Formula & Space group & System & Functional & Remark & Result & experiment \\
\hline
RuBi4I2 & I4/m & - & HSE & - & calculated least direct gap 1.11 eV; calculated band gap with spin-orbit coupling 0.83 eV; calculated least direct gap with spin-orbit coupling 0.92 eV & - \\
Mn$_{5}$Si$_{3}$O$_{12}$ & No. 230 & - & HSE06+D3 & D3 may have made this false & calculated least direct gap 2.91 eV & - \\
Ca6Te5Se & C2/m & - & HSE & - & calculated least direct gap 3.02 eV; calculated band gap with spin-orbit coupling 2.05 eV; calculated least direct gap with spin-orbit coupling 2.86 eV & - \\
La7Ta3W4O30 & P-1 & - & HSE & - & calculated least direct gap 4.95 eV; calculated band gap with spin-orbit coupling 4.85 eV; calculated least direct gap with spin-orbit coupling 4.87 eV & - \\
double perovskite Ca$_{2}$InSbO$_{6}$ & - & - & HSE & - & calculated least direct gap 4.19 eV; calculated band gap with spin-orbit coupling 4.10 eV; calculated least direct gap with spin-orbit coupling 4.19 eV & band gap = 4.5 eV (powder, diffuse reflectance) \\
CoFeS$_{3}$ & No. 36 & - & HSE & - & calculated least direct gap 0.07 eV & - \\
KGa$_{2}$(N$_{3}$)N$_{2}$ & No. 36 & - & HSE & - & calculated least direct gap 3.21 eV & - \\
strontium triarsenide (SrAs$_{3}$) & No. 12 & - & r2SCAN+rVV10 & - & calculated least direct gap 0.30 eV & - \\
Rb$_{6}$PtGe$_{2}$S$_{8}$ & No. 2 & - & HSE & - & calculated least direct gap 3.34 eV; calculated band gap with spin-orbit coupling 3.28 eV & - \\
MnVBr$_{4}$ & No. 10 & - & HSE & - & calculated least direct gap 3.98 eV & - \\
GaICl & No. 12 & - & r2SCAN+rVV10 & - & calculated least direct gap 2.54 eV; calculated band gap with spin-orbit coupling 2.42 eV & - \\
Eu$_{2}$F$_{5}$ & No. 15 & - & HSE & - & calculated least direct gap 0.21 eV & - \\
Sc$_{3}$In$_{3}$ZrSe$_{8}$ & No. 166 & - & HSE & - & calculated least direct gap 0.32 eV; calculated band gap with spin-orbit coupling 0.27 eV; calculated least direct gap with spin-orbit coupling 0.30 eV & - \\
wurtzite-stannite Cu$_{2}$MgSiS$_{4}$ & - & single point on the r2SCAN geometry & DD-RSH-CAM with spin-orbit coupling & - & calculated least direct gap 3.82 eV & band gap = 3.2 eV (orthorhombic) \\
Na$_{2}$CdFeCl$_{6}$ & No. 1 & - & HSE & - & calculated least direct gap 3.67 eV & - \\
Li$_{2}$Sr$_{3}$Zn$_{2}$P$_{4}$ & No. 164 & - & HSE & - & calculated least direct gap 1.28 eV; calculated band gap with spin-orbit coupling 1.22 eV & - \\
Na5Bi2Ti4Nb3O7F28 & P1 & - & r2SCANh & - & calculated least direct gap 5.13 eV; density 3.82 g/cm³ & - \\
TlCo$_{4}$NbO$_{7}$ & No. 186 & - & r2SCAN+U & - & calculated least direct gap 2.44 eV & - \\
Zr$_{2}$Pd$_{2}$InBi & No. 122 & - & HSE & - & calculated least direct gap 0.58 eV; calculated band gap with spin-orbit coupling 0.54 eV; calculated least direct gap with spin-orbit coupling 0.54 eV & - \\
CsHf$_{2}$N$_{3}$ & No. 164 & - & HSE & - & calculated least direct gap 2.82 eV; calculated band gap with spin-orbit coupling 2.00 eV & - \\
HfPN3 & C2/c & - & GW (G0W0 from r2SCAN) & - & calculated least direct gap 4.30 eV; quasiparticle weight at valence top 0.78; quasiparticle weight at conduction bottom 0.82; calculated band gap with spin-orbit coupling 3.80 eV; calculated least direct gap with spin-orbit coupling 4.30 eV & - \\
Mg2ZnBeTe4 & I-4 & - & HSE & - & calculated least direct gap 3.10 eV; calculated band gap with spin-orbit coupling 2.80 eV & - \\
CmSi$_{3}$N$_{5}$ & No. 19 & - & HSE & - & calculated least direct gap 4.85 eV; calculated band gap with spin-orbit coupling 4.73 eV & - \\
LiSnF3 & R3m & - & HSE & - & calculated least direct gap 5.13 eV & - \\
C$_{10}$H$_{7}$FN$_{2}$O$_{2}$ & No. 4 & - & HSE & - & calculated least direct gap 3.30 eV; calculated band gap with spin-orbit coupling 3.22 eV & - \\
K$_{2}$TlUBr$_{8}$ & No. 10 & - & HSE & - & calculated least direct gap 1.07 eV & - \\
Li2MnSiS4 & I-4 & - & HSE & - & calculated least direct gap 4.09 eV; density 2.32 g/cm³; energy above competing phases 8 meV/atom & - \\
HfNiSi & F-43m & - & HSE & - & calculated least direct gap 1.62 eV & - \\
Ag$_{5}$CrCl$_{8}$ & No. 65 & - & HSE & - & calculated least direct gap 2.57 eV & - \\
Tl$_{4}$Ba$_{3}$O$_{9}$ & No. 146 & - & r²SCAN & - & calculated least direct gap 0.44 eV; calculated band gap with spin-orbit coupling 0.40 eV & - \\
rhombohedral GST-427 & - & - & GW (G0W0 from HSE06) & - & calculated least direct gap 0.59 eV; quasiparticle weight at valence top 0.77; quasiparticle weight at conduction bottom 0.77; calculated band gap with spin-orbit coupling 0.39 eV; calculated least direct gap with spin-orbit coupling 0.39 eV & - \\
LuVF$_{6}$ & No. 12 & - & HSE & - & calculated least direct gap 3.64 eV & - \\